Calculations on Na3AgBr4 (Pm-3m) with GGA-PBEsol yield a direction-averaged optical dielectric constant of 3.803, a static refractive index n(0) averaged over directions of 1.950 and an optical anisotropy Δn (ne − no) of 0.000.

With r2SCAN meta-GGA, we obtain for cubic AgCuPt (#216) a heat of formation of 0.2 eV/atom.

With DFT-LDA, we obtain for L12 Pt3Sn an average volume per atom of 16 Å³/atom. When it is measured, the volume is 16.00 Å³/atom (diffraction).

Calculations on tetragonal AlBiPoTe4 (#82) with r2SCAN+rVV10 yield a ρ_calc of 6.46 g cm⁻³, an energy above the convex hull of competing phases of 80 meV/atom and an E_coh of 2.89 eV/atom.

Calculations on wurtzite magnesium oxide (keeping the ZnO lattice) with HSE06 hybrid DFT yield a calculated energy gap of 5.3 eV. As measured, unstrained MgO (rock salt, Fm-3m) has a band gap of 7.83 eV.

With rev-vdW-DF2, we obtain for BSCl (Amm2) an average volume per atom of 22 Å³/atom.

Calculations on B2 NiSi (Pm-3m) with GGA-PBE yield a net magnetization of 0.0 μB/atom.

With GGA-PBEsol, we obtain for anatase-type ZrO2 (I41/amd) a modulus of rigidity (Hill average) of 38.00 GPa, a Young's modulus (Voigt–Reuss–Hill average) of 106.7 GPa, a C11 of 332.8 GPa, a C12 of 108.2 GPa, a C13 of 143.3 GPa and a C33 of 218.9 GPa. In the lab, ZrO2 (monoclinic, P21/c) shows a shear modulus of 97 GPa (polycrystal, extrapolated to zero porosity). In the lab, ZrO2 (phase not stated) shows a Young's modulus of 190 GPa (298 K).

Calculations on CHf2Sn MAX phase with r2SCAN meta-GGA yield an average volume per atom of 17 Å³/atom.

Calculations on Na5Mg2AlF12 (R3) with r2SCAN meta-GGA yield an optical permittivity ε_opt of 1.86, a wavenumber of the softest optical phonon of 74 cm-1, a highest Γ-point phonon frequency including LO–TO splitting of 674 cm-1 and a Pekar factor 1/ε∞ − 1/ε_0 of 0.391.

With PBE+D3, we obtain for tetragonal AsIn2Li4Sb (#123) (superlattice period 1 + 1) a calculated energy gap of 0.0 eV.

With r2SCAN+rVV10, for the best-conducting or the mean polarisation, we obtain for AgTe2 (P21/c) (wavelength: 633, thickness: 10) a lowest plasmon energy (best-conducting or mean polarization) of 16.91 eV.

Calculations on NiAs-type NiBi (P63/mmc) with GGA-PBEsol yield a min. optical phonon freq. at Γ (imag. as negative) of 96.27 cm-1.

With DFT-LDA, we obtain for triclinic Cd5O20PbTi7 (#1) a net magnetization of 0.0 μB/atom.

With r2SCAN meta-GGA, we obtain for Y2SiI (P63/mmc) a heat of formation of -1.1 eV/atom.

With r2SCAN meta-GGA, we obtain for orthorhombic B2C2Ca (#60) a heat of formation of -0.4 eV/atom.

Calculations on trigonal SbSnTe (#164) with r2SCAN+rVV10 yield an average volume per atom of 30 Å³/atom.

With r2SCAN meta-GGA, we obtain for Co2FeGa (Fm-3m) a heat of formation of -0.3 eV/atom. In the lab, it shows a formation enthalpy of -103.2 kJ/mol, or -0.2674 eV/atom (powder, 298 K, high-temperature direct synthesis calorimetry).

With GGA-PBE, we obtain for cubic zinc oxide (ZnO) (#216) (biaxially strained by -0.75% in the (001) plane) a calculated energy gap of 0.8 eV. Experiment gives unstrained ZnO (zinc blende, F-43m) a band gap of 3.27 eV.

With r2SCAN+rVV10, we obtain for monoclinic Cs2NbO6V (#11) a net magnetization of 0.0 μB/atom.

With r2SCAN meta-GGA, we obtain for rhombohedral F3HgTl (#160) a G-modulus of 9 GPa and a tensile modulus of 25 GPa.

Calculations on Pt4TeS3 (I-42m) with DFT-LDA (remark: doubtful: the gap is so narrow that the bands may be inverted) yield a directionally averaged hole effective mass (harmonic mean) of 0.493 m0.

With r2SCAN meta-GGA, we obtain for Na3BO3 (Imm2) a heat of formation of -2.1 eV/atom.

With r2SCAN meta-GGA, we obtain for tetragonal CMoV (#119) an average volume per atom of 12 Å³/atom.